First-principles data

Ga2Ca2BaGe2 (space group Immm, no. 71) by DFT (r2SCAN) => EFG V_zz (Ge) 4.90 ×10²¹ V/m², EFG asymmetry parameter η at the Ge site 0.29, Ge NQCC (absolute value) 23.2 MHz, max. NQR freq. (Ge) 3.84 MHz
TiLaSbO6 (space group P312, no. 149) by derived from HSE06, and from the study of self-trapping (r2SCAN, with the carrier's self-interaction removed), with any spin-orbit correction => calculated band gap (including any spin-orbit correction) minus the self-trapped electron level depth 3.50 eV
NbKS2 (space group P63/mmc, no. 194), electron carriers by r2SCAN + spin-orbit coupling (remark: The undoped crystal's own electrons and holes change the coefficient by 10 μV/K or more up to 10¹⁸ per cm³ at 900 K, and the second set's often at heavier doping and lower temperature too. Those values hang on the gap, and on giving electrons and holes the same relaxation time. r2SCAN usually makes a gap too narrow. HSE06 gives these bands a gap of 1.29 eV) => thermoelectric power at 600 K and a carrier density of 1e+18 cm⁻³ -747 μV K⁻¹, thermoelectric power at 600 K and a carrier density of 1e+19 cm⁻³ -548 μV K⁻¹, thermoelectric power at 600 K and a carrier density of 1e+20 cm⁻³ -350 μV K⁻¹, thermoelectric power at 600 K and a carrier density of 1e+21 cm⁻³ -154 μV K⁻¹
CuSr (space group Pnma, no. 62) by DFT (r2SCAN) => EFG V_zz (Sr) -4.81 ×10²¹ V/m², EFG asymmetry parameter η at the Sr site 0.71, Sr NQCC (absolute value) 35.5 MHz, max. NQR freq. (Sr) 5.67 MHz, EFG V_zz (Cu) 3.40 ×10²¹ V/m², EFG asymmetry parameter η at the Cu site 0.93
ZnLiKP2O7 (space group Pmc21, no. 26) by DFT (r2SCAN) => shortest P–O bond length 1.50 angstrom, shortest Li–O bond length 1.90 angstrom, shortest Zn–O bond length 1.93 angstrom, shortest K–O bond length 2.79 angstrom
X2-scandium oxyorthosilicate (space group C2/c, no. 15) by DFT (r2SCAN) => E_above_hull 15 meV/atom, cohesion energy 6.92 eV atom⁻¹, D_calc 3.51 g cm⁻³ [experimental value: density = 3.49 g/cm³]
CuAgNiCo (space group Pmm2, no. 25), -0.5% uniaxial strain along [001] by DFT (r2SCAN) => calculated bandgap 0.00 eV
Mn2Pt3Zn (space group P-3m1) by DFT (PBEsol) (remark: not the ground state) => magnetic moment per atom 1.44 μB per atom
B2 PdCu (space group Pm-3m) by DFT (r2SCAN) => reflectivity at 450 nm 57 %, reflectivity at 550 nm 60 %, reflectivity at 633 nm 62 %, reflectivity at 650 nm 63 %
Ni8NaK15O16 (space group P4/mmm, no. 123) by r2SCAN+U => formation enthalpy -1.28 eV atom⁻¹
Ti3Si2 (space group P4/mbm, no. 127) by DFT (r2SCAN) => relative increase in electrical resistivity with temperature at 300 K 0.41 % per K, resistivity ρ at T = 77 K 2.7 μΩ-cm, 8 nm wire resistivity at 300 K along the best of three axes 30 μΩ-cm, current-weighted electron mean free path at 300 K 4.5 nm, Drude momentum relaxation time at 300 K 13 fs, electronic thermal conductivity κ_e at 300 K estimated using the Wiedemann-Franz law 23 W/(m·K)
KNa4Pd3F12 (space group Im-3) by DFT (r2SCAN) => formation enthalpy -2.25 eV atom⁻¹
NbHfSi (space group Ima2, no. 46) by PBEsol+DMFT => largest long-lived d-shell local moment in the paramagnetic state 0.078 Bohr magnetons, maximum instantaneous local moment of a d shell 1.739 Bohr magnetons, mass enhancement m*/m 1.061
Zn2MgO3 (space group I-4m2, no. 119), -0.75% biaxial strain in the (110) plane by hybrid DFT (HSE06) => calculated bandgap 3.17 eV [experimental value: Zn2MgO3 (alloy, P63mc): band gap = 3.99 eV (film, optical transmission)]
GeTe2O6 (space group P21/c, no. 14), at 300 K by DFT (r2SCAN) => single-grain lattice thermal conductivity κ_l (a axis, 100 nm grain) 6.6 W/(m·K), lattice thermal conductivity κ_L of an individual 100 nm crystallite along the b axis 2.8 W/(m·K), grain-interior phonon thermal conductivity parallel to c at 100 nm grain size 4.3 W/(m·K)
Ta2O5 (space group Cm), W on Ta's site, site 2a at 0.48 0 0.45 by hybrid DFT (HSE06) => transition level ε(1+/0) measured down from the CBM 1.12 eV, transition level ε(0/1−) measured from the VBM 4.49 eV
PtIr3P2(1 1 0) (space group I41md, no. 109) by DFT (r2SCAN) => surface energy per unit area 1.72 J m-2
NbTa2Ge (space group Cmcm, no. 63) by DFT (r2SCAN) => ε_2^inter(0.5 eV) 58, ε_2^inter(0.75 eV) 45, ε_2^inter(1 eV) 37, ε_2^inter(1.25 eV) 32, ε_2^inter(1.5 eV) 28, ε_2^inter(2 eV) 23
indium(III) oxide (In2O3), oxygen diffusion via vacancies, bixbyite, charge state +2 by hybrid DFT (HSE06) (remark: not checked against measurements) => hopping barrier ΔE_mig (single hop, 3rd shortest distance, d = 2.96 Å) 0.56 eV
OsCuO3 (space group C2/m, no. 12) by derived from the RPA on the spins' coupling (on r2SCAN+U's orbitals) => RPA energy of the ferromagnetic state relative to the most stable antiparallel order 301 meV per magnetic atom
PdBaO2(1 0 0) (space group Cmcm, no. 63) by DFT (r2SCAN) => surface energy per unit area 0.62 J m-2
Cu4Ga3AlSe8 (space group P1), (001) surface, ending in Cu over Se, Cu, Se and Al, from the bulk band edges by DFT (r2SCAN) => surface electron affinity χ 4.31 eV
CoY2As (space group Amm2, no. 38) by DFT (r2SCAN) (remark: metallic, and in good metals electrons carry most of the heat) => bulk-to-shear modulus ratio 1.51, v_l 5.07 km/s, shear wave velocity 3.01 km/s, v_m 3.33 km/s, characteristic Debye temperature Θ 356 K, κ_L,min 0.79 W/(m·K)
HfRh4Zn2Ge (space group P4/mmm) by DFT (r2SCAN) => ρλ along the worst axis 34.3 ×10⁻¹⁶ Ω m²